Calculated properties

lead(II) sulfide (P6₃/mmc) / DFT (PBE) / Debye temperature from elastic wave velocities 209.1 K; vs expt.: PbS (Fm-3m): Debye temperature 228 K
Er2Ir5B4 (Fmmm) / DFT (PBE) / shear modulus 111 GPa / Young's modulus 285 GPa
Co₂ScSi₂ (I4/mmm) / DFT (PBEsol) / crystallographic density D_x 5.484 g cm⁻³ / mean nearest-neighbor separation 2.353 angstrom / a 3.731 angstrom / c 9.529 angstrom / mean bond length between the Co site and its 4 nearest neighbours 2.218 angstrom
orthorhombic germanium monoselenide / GW (G0W0 from PBE) / computed minimum direct band gap 1.171 eV; vs expt.: smallest direct gap 1.15 eV (single crystal, room-temperature absorption)
Al₃In₃SbP₂As₃ (P31m) / revPBE / computed band gap E_g 0.89 eV
ZnMg₃Se₄ (Pm3̄m) / SevenNet-0 (machine-learned potential) / lowest ω_opt(Γ) (< 0 if imaginary) 39.85 cm⁻¹
lithium nitrate (R3̄c) / PET-OMAD, quasi-harmonic to first order (on a structure that the potential relaxed and DFT didn't) / orientationally averaged coefficient of linear thermal expansion α at 300 K from a machine-learned interatomic potential 38.5 ×10⁻⁶ K⁻¹ / mean Grüneisen constant at 300 K using a machine-learned force field 1.60 / linear thermal expansion coefficient along the a axis at 300 K from a machine-learning potential 33.5 ×10⁻⁶ K⁻¹ / α_b (300 K, MLIP) 33.5 ×10⁻⁶ K⁻¹ / coefficient of linear thermal expansion parallel to c at 300 K (machine learning force field) 48.5 ×10⁻⁶ K⁻¹
SnCrCsSe₄ (Pm) / r²SCAN+rVV10 / E_f -0.89 eV/atom
SnWS₂Se₂ (P3m1), neutral Se vacancy defect (next to 3 W), 24-atom cell, chemical potentials of the pure elements / PET-OMat-S (machine-learned potential) (remark: doubtful: it includes the strain energy of another functional's geometry) / formation energy 3.49 eV
ZrCs₂TeI₄ (P4mm) / DFT (r2SCAN) / cell volume per atom 49.4 Å³/atom
Nd₂SbTe₃ (P4̄m2) / r²SCAN+rVV10 / E_f -1.45 eV/atom
chromium(III) oxychloride (Pmmn) / r²SCAN+U+rVV10 / conduction-band density of states effective mass 2.20 m₀ / closest approach in energy of the next band to the lowest conduction band in the vicinity of the CBM 0.16 eV / smallest principal value of the conduction-band effective mass tensor 1.19 m₀ / electron effective mass in the heaviest direction 7.90 m₀ / energy of the next band above the CBM at the same k-point, relative to the CBM 0.41 eV / hole density-of-states effective mass 0.94 m₀